Computed values

Within PET-OMAD-S (machine-learned potential), InGa4P4Sb in R3m is found to have a lowest optical-branch frequency at the BZ center (negative for an imaginary mode) of 31.86 cm^-1.

Cu2GeS3 in Imm2 (-2.25% uniaxial strain parallel to [010]) was studied in HSEsol, where its lowest optical-branch frequency at the BZ center (negative for an imaginary mode) equals 70.13 cm^-1.

Hf2Ti2As in P-3m1 was studied in HSE06 hybrid DFT, where its lowest optical-branch frequency at the BZ center (negative for an imaginary mode) equals 80.75 cm^-1.

MgLaPdSi2 in I-4m2 was studied in MACE-MPA-0 (machine-learned potential), where its lowest optical-branch frequency at the BZ center (negative for an imaginary mode) equals 88.31 cm^-1.

LiS8 in P-1 (P = 1.5 GPa) was studied in r²SCAN+D3(BJ), where its lowest optical-branch frequency at the BZ center (negative for an imaginary mode) equals -25.52 cm^-1.

ordered In0.5Ga0.5As0.25Sb0.75 in P-4m2 (in the unit cell of In2Al2AsSb3) was studied in HSE06 hybrid DFT, where its lowest optical-branch frequency at the BZ center (negative for an imaginary mode) equals 46.03 cm^-1.

BeZn4SeTe4 in Imm2 (under biaxial strain of +1% in the (100) plane) was studied in r2SCAN meta-GGA, where its lowest optical-branch frequency at the BZ center (negative for an imaginary mode) equals 46.14 cm^-1, its relative permittivity ε_r (electronic contribution, averaged over directions) equals 7.406 and its orientationally averaged refractive index in the long-wavelength limit equals 2.721.

Within PET-MAD-S 1.6 (machine-learned potential), ordered Ga0.25Al0.75As0.75Sb0.25 in P3m1 (under biaxial strain of +2.4% in the (0001) plane) is found to have a lowest optical-branch frequency at the BZ center (negative for an imaginary mode) of 48.16 cm^-1.

Within DFT-LDA, Ba2H3I in P-3m1 is found to have a lowest optical-branch frequency at the BZ center (negative for an imaginary mode) of 72.62 cm^-1, a relative permittivity ε_r (electronic contribution, averaged over directions) of 5.078, an orientationally averaged refractive index in the long-wavelength limit of 2.253 and a birefringence Δn (n_e − n_o) of -0.092.

Within HSE06 hybrid DFT, ordered Al0.25In0.75As0.25Sb0.75 in Pmm2 is found to have a lowest optical-branch frequency at the BZ center (negative for an imaginary mode) of 40.71 cm^-1.

Within DFT (PBEsol), CoPd5 in P-62m (under biaxial strain of +2.25% in the (10-10) plane) is found to have a lowest optical-branch frequency at the BZ center (negative for an imaginary mode) of 92.04 cm^-1.

Within DFT-LDA, Tl2Ga2S3Te in P3m1 (at 0.5 GPa) is found to have a lowest optical-branch frequency at the BZ center (negative for an imaginary mode) of 16.86 cm^-1.

MgPd5Te in P4/mmm was studied in DFT (PBEsol), where its lowest optical-branch frequency at the BZ center (negative for an imaginary mode) equals 94.94 cm^-1, its ab-plane electron-phonon resistivity at 300 K equals 22.28 μΩ-cm, its c-axis resistivity due to electron-phonon scattering at 300 K equals 12.29 μΩ-cm, its electron-phonon coupling parameter equals 0.143 and its conduction-electron mean free path at 300 K equals 18.30 nm.

Within Stillinger-Weber (force field), ZnS in P3m1 is found to have a lowest optical-branch frequency at the BZ center (negative for an imaginary mode) of 23.79 cm^-1.

LaCuOTe in P4/nmm was studied in HISS, where its lowest optical-branch frequency at the BZ center (negative for an imaginary mode) equals 49.16 cm^-1.

Within PET-OMat-S (machine-learned potential), ordered Ta0.5Nb0.5P in Pmm2 (under biaxial strain of -0.75% in the (010) plane) is found to have a lowest optical-branch frequency at the BZ center (negative for an imaginary mode) of 79.03 cm^-1.

Ge2Sn4SiC in Amm2 (-1.6% uniaxial strain parallel to [100]) was studied in HSE06 hybrid DFT, where its lowest optical-branch frequency at the BZ center (negative for an imaginary mode) equals 45.81 cm^-1.

Within r2SCAN meta-GGA, NaLa2FeO6 in R-3 is found to have a lowest optical-branch frequency at the BZ center (negative for an imaginary mode) of 80.92 cm^-1.

NbS in P-6m2 (+1% biaxial strain in the (10-10) plane) was studied in SevenNet-0 (machine-learned potential), where its lowest optical-branch frequency at the BZ center (negative for an imaginary mode) equals 199.1 cm^-1.

ordered GaAs0.5Sb0.5 in Cm (+3% uniaxial strain parallel to [100]) was studied in r2SCAN meta-GGA, where its lowest optical-branch frequency at the BZ center (negative for an imaginary mode) equals 52.74 cm^-1.

Within MACE-MPA-0 (machine-learned potential), Mo3Co in Pm-3n (in the unit cell of Mo3Al) is found to have a lowest optical-branch frequency at the BZ center (negative for an imaginary mode) of 92.72 cm^-1.

Within DFT (PBEsol), Zr3Pt2NiGa3 in P-62m is found to have a lowest optical-branch frequency at the BZ center (negative for an imaginary mode) of 107.1 cm^-1.

Within PBEsol+D3, LiSr2NS in P4/mmm is found to have a lowest optical-branch frequency at the BZ center (negative for an imaginary mode) of 27.53 cm^-1.

ordered In0.25Ga0.25Al0.5N in C2/m (P = 8 GPa) was studied in r2SCAN meta-GGA, where its lowest optical-branch frequency at the BZ center (negative for an imaginary mode) equals 157.4 cm^-1.

CdZn3SSe3 in Cm was studied in HSE06 hybrid DFT, where its lowest optical-branch frequency at the BZ center (negative for an imaginary mode) equals 46.21 cm^-1.

Within DFT (PBEsol), PNO in Cc (under biaxial strain of +1.5% in the (001) plane) is found to have a lowest optical-branch frequency at the BZ center (negative for an imaginary mode) of 200.8 cm^-1, a directionally averaged lattice thermal conductivity κ_L at 300 K of 37.68 W m⁻¹ K⁻¹ and an orientation-averaged phonon thermal conductivity at 300 K for isotopically pure material of 37.71 W m⁻¹ K⁻¹.

Within DFT (PBEsol), AgIr7 in P4/mmm (-1.5% (110) biaxial strain, out-of-plane dimension fixed) is found to have a lowest optical-branch frequency at the BZ center (negative for an imaginary mode) of 55.89 cm^-1.

Within DFT (PBEsol), AgInSe in Cmcm is found to have a lowest optical-branch frequency at the BZ center (negative for an imaginary mode) of -37.42 cm^-1.

ordered In0.6Al0.4P0.4Sb0.6 in R3m (under biaxial strain of -1.5% in the (0001) plane) was studied in DFT (PBEsol), where its lowest optical-branch frequency at the BZ center (negative for an imaginary mode) equals 27.75 cm^-1.

Within DFT (PBEsol), TiGeSi2O8 in Immm (under biaxial strain of -0.8% in the (001) plane) is found to have a lowest optical-branch frequency at the BZ center (negative for an imaginary mode) of 111.7 cm^-1, a relative permittivity ε_r (electronic contribution, averaged over directions) of 4.776 and an orientationally averaged refractive index in the long-wavelength limit of 2.186.

Within r²SCAN+D3(BJ), Cs2LiAlF6 in P-3m1 is found to have a lowest optical-branch frequency at the BZ center (negative for an imaginary mode) of 51.63 cm^-1, a relative permittivity ε_r (electronic contribution, averaged over directions) of 2.136, an orientationally averaged refractive index in the long-wavelength limit of 1.462 and a birefringence Δn (n_e − n_o) of -0.014.

Within r2SCAN meta-GGA, ordered In0.25Ga0.75N in R3m is found to have a lowest optical-branch frequency at the BZ center (negative for an imaginary mode) of 76.16 cm^-1, a directionally averaged lattice thermal conductivity κ_L at 300 K of 73.66 W m⁻¹ K⁻¹, a phonon thermal conductivity perpendicular to the c-axis at 300 K of 89.47 W m⁻¹ K⁻¹ and an orientation-averaged phonon thermal conductivity at 300 K for isotopically pure material of 83.20 W m⁻¹ K⁻¹. When In0.25Ga0.75N (alloy, P63mc) is measured, the thermal conductivity is 2.8 W/(m K) (film, 608 nm, 295 K, time-domain thermoreflectance).